Computed values

LaFe4Sb12 [Im-3] by MS2 -> unit-cell parameter a 9.100 Å; vs measured: a = 9.139 Å
orthorhombic La-Mg-Ir compound La2MgIr2 [Immm, No. 71] by r2SCAN -> wavelength of the dip in R(λ) 490 nm, reflectance at the local minimum of the reflection spectrum 44 %
orthorhombic rhodium chromium silicide (Rh2CrSi) [Cmcm, No. 63] by HSE06 -> computed E_gap 0.00 eV
LaGd(PO4)2 [I-4m2] by r2SCAN -> electric field gradient Vzz at La -7.24 ×10²¹ V/m², ηQ(La) 0.00, La quadrupolar coupling constant CQ (absolute value) 36.1 MHz, highest nuclear quadrupole resonance frequency of lanthanum 7.73 MHz, electric field gradient Vzz at Gd -11.1 ×10²¹ V/m², ηQ(Gd) 0.00
Li7Co3Mn2O12 [C2/m] by r2SCAN+U -> local magnetic moment on Mn 2.60 μB
LiCl(100)/Lu2O3(100) heterointerface by r2SCAN+rVV10 with HSE06 band edges -> Ev(LiCl) - Ev(Lu2O3) -0.761 eV, Ec(LiCl) - Ec(Lu2O3) 1.42 eV
orthorhombic potassium phosphide (KP) [P2_12_12_1, No. 19], (100)-oriented surface, 12.0 Å thick layer by HISS (remark: doubtful: the gap is so narrow that the bands may be crossed or inverted) -> computed smallest direct gap 0.102 eV
tetragonal ordered Mg0.75Cd0.25Te [P-4m2, No. 115], Ti on the Cd site by the study of a defect in HSE06 (with r2SCAN+rVV10's lattice and size correction) -> donor level below the CBM (HSE06) 1.69 eV, HSE06 ionization energy of the deepest defect level, measured from the nearer band edge 1.08 eV
tetragonal sodium thallium nickel fluoride (NaTl2Ni2F7) [I4/mmm, No. 139] by r2SCAN+U -> energy above hull (E_hull) 28 meV per atom, density 6.46 g/cc, energy of formation including the spin-orbit interaction -2.256 eV atom⁻¹
cubic barium oxide (BaO) [F-43m, No. 216] by PET-OMAD-S (machine-learned potential) -> elastic-constant Debye temperature TD 89.82 K; vs measured: BaO (rock salt, Fm-3m): Debye temperature = 291.6 K (298 K, from elastic constants, Hill average of single-crystal constants)
rhombohedral lanthanum rhodium telluride (La2RhTe) [R-3m, No. 166] by r2SCAN+rVV10 -> shear modulus 27.2 GPa, tensile modulus 71.6 GPa, lateral contraction ratio ν 0.32, density 7.07 g/cc, bulk modulus (K) 65.5 GPa, universal anisotropy factor AU 0.41
Ge3Sn3C2 [Pmm2] by PBEsol -> formation energy from the elements 0.43 eV atom⁻¹
hexagonal barium platinum phosphide (BaPtP) [P-6m2, No. 187] by WC -> N(E) within ~0.2 eV of EF 0.623 states/eV per atom, Fermi velocity averaged over the Fermi surface 4.666 10⁵ m/s, free-carrier plasma energy averaged over all directions 4.567 eV, in-plane Drude plasma frequency 5.517 eV, bare c-axis plasma frequency ωp,c 1.304 eV, (ρλ)_avg over directions 16.15 10⁻¹⁶ Ω m²
vacancy-ordered double perovskite HfCs2I6, mobile holes (h⁺) by HSE06 + SOC -> maximum power factor per unit relaxation time (PF/τ) at room temperature 19 ×10¹⁰ W/(m K² s), maximum power factor per unit relaxation time (PF/τ) at 600 K 47 ×10¹⁰ W/(m K² s), maximum power factor per unit relaxation time (PF/τ) at 900 K 60 ×10¹⁰ W/(m K² s)
tetragonal rubidium holmium selenide (RbHoSe4) [P4/nbm, No. 125] by r2SCAN+rVV10 (remark: 4f levels left out) -> energy above hull (E_hull) 0.0 meV per atom, density 5.72 g/cc
tetragonal lithium nickel scandium fluoride (LiNiScF6) [P4_2nm, No. 102] by HSE06 -> computed E_gap 6.41 eV
tetragonal strontium iridium boride (SrIr4B4) [P4_2/n, No. 86] by r2SCAN -> Sr-4d N(EF) per eV per Sr atom 0.30, Ir-5d N(EF) per eV per Ir atom 0.77, B-2p N(EF) per eV per B atom 0.20
tetragonal calcium cobalt phosphide (CaCo4P2) [P4_2/mnm, No. 136] by r2SCAN -> unit-cell parameter a 7.032 Å, c 3.470 Å
orthorhombic strontium zirconium oxide (SrZrO3) [Pnma, No. 62], electron carriers by HSE06 + SOC -> maximum PF/τ at room temperature with a Seebeck coefficient of at least 100 μV/K in magnitude 12 ×10¹⁰ W/(m K² s)
cubic Nb-Fe-Ru-Sn compound NbFeRuSn [F-43m, No. 216] by r2SCAN -> volume-normalised absorption cross-section of a small spherical particle in water over 400–700 nm 8.2 μm²/μm³, volume-normalised absorption cross-section of a small spherical particle in water over 700–1350 nm 3.6 μm²/μm³
triclinic NbSe2Br2 [P-1, No. 2] by r2SCAN + SOC -> valence-band spin splitting 0.00 meV, spin-splitting coefficient αVB 0.00 eV Å, conduction-band spin splitting Δc 0.00 meV, conduction band spin splitting parameter αc 0.00 eV Å
monoclinic Gd4O7BCl [P2_1/c, No. 14] by HSE06 -> computed direct gap Eg^dir 6.20 eV
orthorhombic zinc vanadium oxide (ZnV2O6) [Pbcn, No. 60], Al on the Zn site by r2SCAN with HSE06 band edges (remark: further charges may be stable) -> (0/+) donor level above the valence band 2.97 eV, donor ionization energy (0/+) 0.53 eV
Ta3CrB8 [P6/mmm] by r2SCAN -> volume-normalised absorption cross-section of a small spherical particle in water over 400–700 nm 18 μm²/μm³, volume-normalised absorption cross-section of a small spherical particle in water over 700–1350 nm 3.3 μm²/μm³